DFT results

- rhombohedral bismuth ferrite [#161], biaxially strained by -3% in the (0001) plane: MACE-MPA-0 (machine-learned potential) V/N 12.6 Å³ per atom [measured: unstrained BiFeO3 (R3c): volume = 12.36 Å³/atom (296 K, diffraction)]
- Ba₂SrTi₃O₉ [#156]: PBEsol static k value 92.8
- LaYO₂Te [#107], electrons: r²SCAN with spin–orbit coupling Seebeck coefficient S at T = 300 K and doping concentration 1e+18 cm⁻³ -709 μV K⁻¹, Seebeck coefficient S at T = 300 K and doping concentration 1e+19 cm⁻³ -511 μV K⁻¹, Seebeck coefficient S at T = 300 K and doping concentration 1e+20 cm⁻³ -311 μV K⁻¹, Seebeck coefficient S at T = 300 K and doping concentration 1e+21 cm⁻³ -106 μV K⁻¹
- Rb4Ga2S5 [P-1]: r²SCAN+rVV10 density of states effective mass for electrons 0.35 m_e, N_C (300 K) 5.2e+18 cm^-3, energy distance from the lowest conduction band to the next 0.44 eV, m_h 7.7 m_e, density of states effective mass of holes 7.2 m_e, effective density of states for holes at T = 300 K 4.8e+20 cm^-3
- K₃PuO₄ [#65]: r²SCAN+U V/N 17.6 Å³ per atom
- Ag₆GeF₁₂ [#148]: r²SCAN mean vibrational frequency 204 cm-1, Debye temperature from the mean phonon frequency 391 K, largest phonon band gap 92 cm-1, vibrational energy at 0 K 37.9 meV atom⁻¹, specific heat c_v at 298 K 0.448 J/g·K
- LaYPd2As2 [P-3m1]: r²SCAN NN Pd–As separation 2.52 angstrom, NN Y–Pd separation 3.07 angstrom, NN La–As separation 3.20 angstrom
- SrAg₈Al₄ [#139]: r²SCAN E_form -0.18 eV/atom
- P-4m2 Si3Ge(112) [diamond structure (110)] on P4mm BaTiO3(110), fit 2: r²SCAN+rVV10 with HSE06 band edges valence band lineup (Si₃Ge measured from BaTiO₃) 3.09 eV, conduction band lineup (Si₃Ge measured from BaTiO₃) 0.630 eV
- C12H8FeN10 [C2/m]: r²SCAN+rVV10 phonon cut-off frequency ν_max 3240 cm-1, mean vibrational frequency 981 cm-1, Debye temperature from the mean phonon frequency 1882 K, largest phonon band gap 815 cm-1, vibrational energy at 0 K 182.5 meV atom⁻¹, specific heat c_v at 298 K 0.974 J/g·K
- Ra2FeTaO6 [Fm-3m]: r²SCAN+U highest Ta NQR frequency 1.23 MHz, electric field gradient (EFG) V_zz at oxygen nuclei 4.15 ×10²¹ V/m², η of the EFG at O 0.00, absolute value of eQV_zz/h at the oxygen nucleus 2.57 MHz, highest O NQR frequency 0.771 MHz
- SiGe(110) contacted by Mg₂Au: r²SCAN interface energy E_int 0.77 J/m2